We ran r2SCAN+rVV10 on C₁₈H₁₀Cl₂N₂O₄ (P2₁/c) and found that its Cl quadrupolar coupling constant CQ (absolute value) is 72.9 MHz and its maximum chlorine nuclear quadrupole resonance (NQR) frequency is 36.6 MHz.

When ErHBrCl (P3̄m1) is calculated with r2SCAN+rVV10 (remark: 4f levels left out), the convex hull distance ΔE_hull is 2 meV/atom and the ρ_calc is 5.87 g/cm3.

When La₄Au₃Li (Pmm2) (in the La₄Au₃Zn lattice) is calculated with DFT (LDA), the D(E) averaged from about 0.2 eV below to about 0.2 eV above EF is 0.989 states/eV per atom.

When Y₂IrPd₃Ge₄ (P4mm) is calculated with DFT-r2SCAN, the number of 4s electrons per germanium atom in filled states is 1.4, the Ge 4s-band center vs. EF (occupied states) is -9.34 eV, the number of 4p electrons per germanium atom in filled states is 2.9 and the Ge 4p-band center vs. EF (occupied states) is -3.65 eV.

When Zr₄O₅N₂ (P1) is calculated with DFT-r2SCAN, the convex hull distance ΔE_hull is 16 meV/atom, the cohesive energy is 7.35 eV atom⁻¹ and the ρ_calc is 5.97 g/cm3.

When electrons in Ba2PdTiO6 (Fm-3m) is calculated with r2SCAN+SOC (remark: The undoped crystal's own electrons and holes change the coefficient by 10 μV/K or more up to 10¹⁸ per cm³ at 600 K and up to 10¹⁹ at 900 K, and the second set's often at heavier doping and lower temperature too. Those values hang on the gap, and on giving electrons and holes the same relaxation time. r2SCAN usually makes a gap too narrow. HSE06 gives these bands a gap of 2.05 eV), the S (600 K, doping 1e+18 cm⁻³) is -661 μV K⁻¹, the S (600 K, doping 1e+19 cm⁻³) is -478 μV K⁻¹, the S (600 K, doping 1e+20 cm⁻³) is -280 μV K⁻¹ and the S (600 K, doping 1e+21 cm⁻³) is -91 μV K⁻¹.

We ran r2SCAN+rVV10 on an orthorhombic Bi₂TeO₆(010)/tetragonal Ga₂AsP(001) [zincblende (100)] stack and found that its W_sep is 1.92 J m-2, its minimum distance across the interface d_min is 1.57 Å and its dipole-induced potential shift at the interface is 2.02 eV.

We ran DFT (LDA) on MgGe2Sn2O5 (Cm) and found that its calculated bandgap energy is 1.49 eV.

When the Pd₅S₂ (100) surface (C2/c) is calculated with the study of adsorption in HSE06+D4 (starting from r2SCAN's structures), the HSE06+D4 adsorption energy of hydrogen is -0.49 eV, the HSE06+D4 adsorption energy of sulfur is -0.64 eV and the E_ads(H) − E_ads(S) (HSE06+D4) is 0.16 eV.

When a tetragonal MoO₂(101)/orthorhombic RuP₂(010) stack is calculated with r2SCAN+rVV10, the minimum distance across the interface d_min is 2.20 Å and the dipole-induced potential shift at the interface is -1.34 eV.

We ran r2SCAN+rVV10 on CsLaS₂ (R3̄m) (calculated at 300 K) and found that its lattice thermal conductivity κL of an individual 100 nm crystallite along the a axis is 2.7 W/m·K, its b-axis lattice thermal conductivity of a single 100 nm grain is 2.7 W/m·K and its κL ∥ c (within one 100 nm grain) is 1.5 W/m·K.

We ran DFT-r2SCAN on Zr3Pd4Si4 (Immm) and found that its stiffness coefficient c44 is 92.5 GPa, its stiffness coefficient c55 is 90.6 GPa and its stiffness coefficient c66 is 108 GPa.

When Zn₃BeO₄ (I4̄2m) (calculated at 300 K) is calculated with DFT-r2SCAN, the phonon frequency below which 50% of the heat is carried is 70 cm⁻¹ and the phonon frequency below which 90% of the heat is carried is 148 cm⁻¹.

We ran DFT-r2SCAN on RhTi₃Te₆ (R3̄) and found that its ⟨ε2^inter⟩ (800–2500 nm) is 28.

We ran DFT-r2SCAN on Mg8Rh2Bi3 (Cmmm) and found that its shortest Mg–Rh distance is 2.67 Å, its Mg–Mg nearest-neighbor distance is 2.71 Å and its shortest Mg–Bi distance is 2.91 Å.

When the Pd₆CuTe (001) surface (C2/m) is calculated with DFT-r2SCAN, the surface energy σ is 0.94 J m-2.

When interstitial Hf (Hfᵢ) diffusion in zinc-blende BN (+2 charge state) is calculated with DFT-HSE06 (remark: this method missed its lab check), the ΔEm for three-dimensional migration is 3.95 eV.

When FeNb₃S₆ (P6₃22) is calculated with DFT-r2SCAN, the ρ_calc is 4.90 g/cm3, the energy above the convex hull of competing phases is -21 meV/atom, the cohesive energy is 5.37 eV atom⁻¹ and the total density of states (TDOS) at EF is 0.48 per eV per atom. When it is measured, the density is 4.98 g/cm³ (edgarite).

When the V_Al defect in Al₄C₂SeS (I4̄) (optimal growth conditions for forming the defect) is calculated with r2SCAN with HSE06 band edges, the formation energy at the VBM for charge state +3 is 2.35 eV, the formation energy at the VBM for charge state +2 is 2.71 eV, the formation energy at the VBM for charge state +1 is 3.61 eV, the formation energy at the VBM for charge state 0 is 5.07 eV, the formation energy at the VBM for charge state -1 is 5.83 eV and the formation energy at the VBM for charge state -2 is 8.41 eV.

When NbCo₃S₄ (P4̄3m) is calculated with DFT-HSE06 (remark: not the ground state), the max. atomic spin moment ms is 2.054 μB.

When MgIrAgAl (F4̄3m) is calculated with rev-vdW-DF2, the lowest zone-center optical phonon frequency (negative if imaginary) is 112.1 cm⁻¹.

When Ti₂MoCo (Fm3̄m) is calculated with DFT-r2SCAN, the reflectance at a wavelength of 450 nm is 60 %, the reflectance at a wavelength of 550 nm is 58 %, the reflectance at a wavelength of 633 nm is 56 % and the reflectance at a wavelength of 650 nm is 56 %.

We ran DFT-r2SCAN on La₃GaO₆ (Cmc2₁) and found that its ΔHf is -3.34 eV atom⁻¹.

We ran DFT-HSE06 on wurtzite-stannite Cu₂ZnSiSe₄ (biaxially strained by +2% in the (010) plane) and found that its lattice parameter along the a axis is 7.925 Å, its b-axis length is 6.723 Å, its lattice parameter c is 6.610 Å, its ρ_calc is 5.059 g/cm3, its mean NN distance is 2.355 Å and its d_min(Zn–first shell) is 2.459 Å. Experiment gives Cu2ZnSiSe4 (Pmn21) a = 7.83, b = 6.737, c = 6.449 Å (295 K, X-ray powder diffraction, on the paper's own axes). Experiment gives unstrained Cu2ZnSiSe4 (Pmn21) a density of 5.25 g/cm³.